First-principles data

With LAK, we obtain for TmNi2B2C (thulium nickel borocarbide) in I4/mmm an average volume per atom of 10.8 Å³ per atom.
With r2SCAN+rVV10, we obtain for Al11 Cs3 O18 in P21/m an average volume per atom of 12.3 Å³ per atom.
Calculations on Cu1 Pd1 Rh1 Zn1 in F-43m with r2SCAN meta-GGA yield an average volume per atom of 13.3 Å³ per atom.
Calculations on Cu2 Ge1 Se1 Te2 in Cmc21 with r2SCAN meta-GGA yield an average volume per atom of 25.0 Å³ per atom.
With SevenNet-l3i5 (machine-learned potential), we obtain for Sb2SO6 in Ccce an average volume per atom of 13.0 Å³ per atom.
With DFT (PBEsol), we obtain for Co4 Si3 Zn1 in R3 an average volume per atom of 10.9 Å³ per atom.
Calculations on Cu2 Ir7 La3 in R-3m with r2SCAN meta-GGA yield an average volume per atom of 17.9 Å³ per atom.
Calculations on Ba3 Mg8 Sr1 in R3m with r2SCAN meta-GGA yield an average volume per atom of 33.5 Å³ per atom.
With MACE-MPA-0 (machine-learned potential), we obtain for C1 Ge3 Si6 in Cm (-1.5% uniaxial strain along [001]) an average volume per atom of 18.8 Å³ per atom.
With GFN1-xTB (tight binding), we obtain for InAl2P3 in Imm2 (+1.2% biaxial strain in the (001) plane) an average volume per atom of 23.2 Å³ per atom.
With r2SCAN+rVV10, we obtain for RhV2S6 in C2/m an average volume per atom of 17.2 Å³ per atom.
Calculations on B6 Ta2 V1 in P6/mmm with r2SCAN meta-GGA yield an average volume per atom of 8.7 Å³ per atom.
Calculations on L12-ordered CoPt3 with r2SCAN meta-GGA yield an average volume per atom of 14.5 Å³ per atom. Experiment gives it a volume of 14.06 Å³/atom (diffraction).
Calculations on Al1 As4 Ga4 P1 in R3m (at 2 GPa) with PET-MAD-S 1.6 (machine-learned potential) yield an average volume per atom of 21.7 Å³ per atom.
With DFT-LDA, we obtain for WRu5 in P-62m an average volume per atom of 13.4 Å³ per atom.
Calculations on Cd1 Hg2 S2 Se1 in Cmc21 (at 4.5 GPa) with GAM yield an average volume per atom of 26.7 Å³ per atom.
Calculations on BaMnPF in P4/nmm with MACE-MPA-0 (machine-learned potential) (remark: doubtful: it relaxed to a cell whose proportions differ from the given one's by over 8%) yield an average volume per atom of 19.6 Å³ per atom. Measurements on it find a volume of 20.75 Å³/atom (293 K, diffraction).
Calculations on Hg1 S1 Se1 Zn1 in P3m1 (-1.5% biaxial strain in the (10-10) plane) with r2SCAN meta-GGA yield an average volume per atom of 24.0 Å³ per atom.
Calculations on NaCmPo2 in R-3m with r2SCAN+rVV10 yield an average volume per atom of 34.4 Å³ per atom.
With r2SCAN+rVV10, we obtain for C16H8N4 in P21/c an average volume per atom of 10.0 Å³ per atom. When C16H8N4 (P21/c) is measured, the volume is 10.64 Å³/atom (296 K, diffraction).
With vdW-DF-C09, we obtain for Li2O (lithium oxide) in P42/mnm (-0.75% uniaxial strain along [100]) an average volume per atom of 9.8 Å³ per atom. Experimentally, unstrained Li2O (Fm-3m) has a volume of 8.22 Å³/atom (diffraction).
Calculations on Cr8Ru in I4/mmm with DFT (PBEsol) yield an average volume per atom of 11.5 Å³ per atom.
Calculations on Mg(BF4)F in C2/c with r2SCAN meta-GGA yield an average volume per atom of 11.6 Å³ per atom.
With r2SCAN+SOC, we obtain for P1 Rh1 Th1 in F-43m an average volume per atom of 21.8 Å³ per atom.
Calculations on WNi3 in I4/mmm with rev-vdW-DF2 yield an average volume per atom of 11.7 Å³ per atom.
Calculations on Ge2 Rh2 Sr1 in I4/mmm with optPBE-vdW yield an average volume per atom of 19.6 Å³ per atom.
With HSE06 hybrid DFT, we obtain for wurtzite-derived cadmium germanium nitride an average volume per atom of 13.1 Å³ per atom.
With HSE06 hybrid DFT, we obtain for ZrTe in P-6m2 an average volume per atom of 23.7 Å³ per atom. When it is measured, the volume is 23.68 Å³/atom (diffraction).
With PET-OMAD-S (machine-learned potential), we obtain for Ag4 Ba1 Mg2 in I4/mmm an average volume per atom of 21.6 Å³ per atom.
With r2SCAN meta-GGA, we obtain for Ag7 Cu1 in Fm-3m an average volume per atom of 16.6 Å³ per atom.
With r2SCAN meta-GGA, we obtain for Ir1 Mo1 Ta1 Zr1 in F-43m an average volume per atom of 17.0 Å³ per atom.
Calculations on LaBi2Sb in P4/mmm with r2SCAN+rVV10 yield an average volume per atom of 29.9 Å³ per atom.